At the GGA-PBEsol level, Ti3WAl2C2 in P3m1 shows a lattice constant a of 3.015 Å, a lattice constant c of 13.57 Å, a density of 6.301 g/cm³ and a mean distance to the nearest neighbour of 2.269 Å. At the GGA-PBE level, a tin-for-aluminum substitution (9-fold site) in Al16 Ir7 Ti6 in Fm-3m (site fraction 1/16) shows a lattice constant a of 12.23 Å, a mean distance from the doped site to its 9 nearest neighbours of 2.753 Å and a change in volume per atom of 1.896 %. Experimentally, ZrB2 (C32, P6/mmm) at ambient pressure has a = 3.169, c = 3.532 Å. Experimentally, ZrB2 (P6/mmm) at ambient pressure has a density of 6.1 g/cm³ (pore-free). According to GGA-PBEsol, AlB2-type ZrB2 in P6/mmm (at 7.5 GPa) has a lattice constant a of 3.128 Å, a lattice constant c of 3.471 Å, a density of 6.369 g/cm³, a mean distance to the nearest neighbour of 2.039 Å, a shortest distance from B to its first shell of neighbours of 1.806 Å and a longest distance from B to its first shell of neighbours of 1.806 Å. According to r²SCAN, Cd8 S7 Se1 in Cmmm has a lattice constant a of 7.769 Å, a lattice constant b of 21.95 Å and a lattice constant c of 3.883 Å. According to GGA-PBEsol, CdHgSeTe in R3m has a lattice constant a of 4.467 Å, a lattice constant c of 21.83 Å, a density of 6.863 g/cm³ and a mean distance to the nearest neighbour of 2.697 Å. Measurements on Ge (P63/mmc) find a = 3.986, c = 6.577 Å (nanostructure, synchrotron X-ray diffraction). Measurements on Ge (diamond, Fd-3m) find a density of 5.36 g/cm³ (293 K). At the GGA-PBEsol level, hexagonal-diamond germanium in P6₃/mmc shows a lattice constant a of 3.997 Å, a lattice constant c of 6.589 Å, a density of 5.292 g/cm³, a mean distance to the nearest neighbour of 2.452 Å, a shortest distance from Ge to its first shell of neighbours of 2.452 Å and a longest distance from Ge to its first shell of neighbours of 2.466 Å. At the GGA-PBEsol level, Be1 S2 Zn1 in P-4m2 ([001] axis strained uniaxially by -3.6%) shows a lattice constant a of 3.632 Å, a lattice constant c of 4.966 Å, a density of 3.511 g/cm³, a mean distance to the nearest neighbour of 2.163 Å, a shortest distance from Zn to its first shell of neighbours of 2.283 Å and a longest distance from Zn to its first shell of neighbours of 2.283 Å. According to GGA-PBE, Ge1 Si1 in Cm has a lattice constant a of 13.15 Å, a lattice constant b of 3.968 Å, a lattice constant c of 5.610 Å, a density of 3.787 g/cm³, a mean distance to the nearest neighbour of 2.403 Å and a β of the conventional cell of 115.2 °.